Computed values

| formula | space group | theory | remark | result | experiment |
|---|---|---|---|---|---|
| MnPdTiSe4 | No. 8 | r²SCAN | - | S_vib(50 K) 32.9 J/(mol K); S_vib(100 K) 98.0 J/(mol K); S_vib(200 K) 197.4 J/(mol K); S_vib(298 K) 262.5 J/(mol K); S_vib(600 K) 381.5 J/(mol K); S_vib(1000 K) 469.7 J/(mol K) | - |
| BaGa | No. 2 | r²SCAN | - | distance to the convex hull 4 meV/atom; cohesive energy 2.92 eV/atom; electronic density of states at the Fermi level N(EF) 0.56 per eV per atom; unrenormalised electronic heat capacity coefficient 2.62 mJ/(mol K²); ρ_calc 5.14 g/cm³ | - |
| SrAuSn2 | Cmcm | r²SCAN | - | distance to the convex hull 10 meV/atom; cohesive energy 3.54 eV/atom; electronic density of states at the Fermi level N(EF) 0.32 per eV per atom; unrenormalised electronic heat capacity coefficient 3.00 mJ/(mol K²); ρ_calc 7.84 g/cm³; energy of formation including the spin-orbit interaction -0.611 eV/atom | - |
| Sr2Pt4Si2As | No. 119 | r²SCAN | - | distance to the convex hull 60 meV/atom; cohesive energy 5.25 eV/atom; electronic density of states at the Fermi level N(EF) 0.33 per eV per atom; unrenormalised electronic heat capacity coefficient 7.02 mJ/(mol K²); ρ_calc 10.09 g/cm³; energy of formation including the spin-orbit interaction -0.937 eV/atom | - |
| Ti2Ag | I4/mmm | PBEsol+DMFT | - | Sommerfeld coefficient γ 5.004 mJ/(mol K²) | - |
| CrMn2Rh9 | P4/mmm | r²SCAN | - | distance to the convex hull 5 meV/atom; cohesive energy 5.11 eV/atom; electronic density of states at the Fermi level N(EF) 0.91 per eV per atom; unrenormalised electronic heat capacity coefficient 25.7 mJ/(mol K²); ρ_calc 11.03 g/cm³ | - |
| MoP | No. 62 | PBEsol+DMFT | - | Sommerfeld coefficient γ 2.776 mJ/(mol K²) | MoP (P-6m2): Sommerfeld coefficient 2.38 mJ/(mol K²) (from the heat capacity, on a single crystal) |
| LaZn5 | No. 191 | r²SCAN | - | distance to the convex hull 1 meV/atom; cohesive energy 2.23 eV/atom; electronic density of states at the Fermi level N(EF) 0.34 per eV per atom; unrenormalised electronic heat capacity coefficient 4.86 mJ/(mol K²); ρ_calc 7.22 g/cm³ | - |
| Y2CuP | Amm2 | r²SCAN | - | distance to the convex hull 89 meV/atom; cohesive energy 4.85 eV/atom; electronic density of states at the Fermi level N(EF) 0.49 per eV per atom; unrenormalised electronic heat capacity coefficient 4.64 mJ/(mol K²); ρ_calc 5.40 g/cm³ | - |
| AcNiSi3 | No. 107 | r²SCAN | - | distance to the convex hull 0.0 meV/atom; cohesive energy 5.02 eV/atom; electronic density of states at the Fermi level N(EF) 0.22 per eV per atom; unrenormalised electronic heat capacity coefficient 2.55 mJ/(mol K²); ρ_calc 6.84 g/cm³; energy of formation including the spin-orbit interaction -0.579 eV/atom | - |
| V2RhC | No. 194 | PBEsol+DMFT | - | Sommerfeld coefficient γ 9.044 mJ/(mol K²) | - |
| CaYMgAg | No. 99 | r²SCAN | - | distance to the convex hull 28 meV/atom; cohesive energy 2.89 eV/atom; electronic density of states at the Fermi level N(EF) 0.65 per eV per atom; unrenormalised electronic heat capacity coefficient 6.12 mJ/(mol K²); ρ_calc 4.04 g/cm³ | - |
| GaTaO4 | No. 12 | r²SCAN | - | constant-volume heat capacity at 50 K 16.2 J/(mol K); constant-volume heat capacity at 100 K 46.2 J/(mol K); constant-volume heat capacity at 200 K 88.8 J/(mol K); constant-volume heat capacity at 298 K 111.0 J/(mol K); constant-volume heat capacity at 600 K 136.8 J/(mol K); constant-volume heat capacity at 1000 K 144.6 J/(mol K) | - |
| D022 HfAl3 | I4/mmm | r²SCAN, harmonic, at constant volume | - | harmonic heat capacity CV at 298 K (r2SCAN) 89.2 J/(mol K) | - |
| ZnSn2As3 | No. 9 | r²SCAN+rVV10 | - | distance to the convex hull 111 meV/atom; cohesive energy 3.05 eV/atom; electronic density of states at the Fermi level N(EF) 0.34 per eV per atom; unrenormalised electronic heat capacity coefficient 4.80 mJ/(mol K²); ρ_calc 5.44 g/cm³; energy of formation including the spin-orbit interaction -0.084 eV/atom | - |
| Zr5NbMn6 | No. 71 | r²SCAN | - | distance to the convex hull 108 meV/atom; cohesive energy 4.54 eV/atom; electronic density of states at the Fermi level N(EF) 0.84 per eV per atom; unrenormalised electronic heat capacity coefficient 23.9 mJ/(mol K²); ρ_calc 6.57 g/cm³ | - |
| YF3 | No. 165 | a learned potential, harmonic, at constant volume, without any electrons' part, on a structure that the potential relaxed and DFT didn't | - | harmonic phonon heat capacity at 298 K calculated with a machine-learned potential 84.4 J/(mol K) | YF3 (orthorhombic, Pnma): heat capacity 22.759 cal/(mol K) (298 K) |
| La2RuAu | P2/m | r²SCAN | - | distance to the convex hull 62 meV/atom; cohesive energy 4.91 eV/atom; electronic density of states at the Fermi level N(EF) 0.52 per eV per atom; unrenormalised electronic heat capacity coefficient 4.92 mJ/(mol K²); ρ_calc 9.60 g/cm³; energy of formation including the spin-orbit interaction -0.514 eV/atom | - |
| EuGe3 | No. 194 | r²SCAN | - | distance to the convex hull 98 meV/atom; cohesive energy 3.81 eV/atom; electronic density of states at the Fermi level N(EF) 0.44 per eV per atom; unrenormalised electronic heat capacity coefficient 4.20 mJ/(mol K²); ρ_calc 7.06 g/cm³ | - |
| BiIrS2 | No. 156 | r²SCAN+rVV10 | - | distance to the convex hull 81 meV/atom; cohesive energy 4.44 eV/atom; electronic density of states at the Fermi level N(EF) 0.16 per eV per atom; unrenormalised electronic heat capacity coefficient 1.48 mJ/(mol K²); ρ_calc 9.05 g/cm³; energy of formation including the spin-orbit interaction -0.367 eV/atom | - |
| melt-quenched amorphous Sn0.72W0.18Si0.1Ox | - | r²SCAN+rVV10 | a learned potential made the glass | vibrational entropy (300 K) 2.35 k_B per atom; zero-point vibrational energy 73.9 meV/atom | - |
| Ta2MoGa2 | No. 127 | PBEsol+DMFT | - | Sommerfeld coefficient γ 3.765 mJ/(mol K²) | - |
| Mg3Ga2 | No. 127 | r²SCAN | - | distance to the convex hull 37 meV/atom; cohesive energy 2.29 eV/atom; electronic density of states at the Fermi level N(EF) 0.36 per eV per atom; unrenormalised electronic heat capacity coefficient 4.20 mJ/(mol K²); ρ_calc 3.56 g/cm³ | - |
| Ba6Sn2OS | No. 225 | r²SCAN+rVV10 | - | distance to the convex hull 89 meV/atom; cohesive energy 4.10 eV/atom; electronic density of states at the Fermi level N(EF) 0.02 per eV per atom; unrenormalised electronic heat capacity coefficient 0.5 mJ/(mol K²); ρ_calc 5.03 g/cm³; energy of formation including the spin-orbit interaction -1.475 eV/atom | - |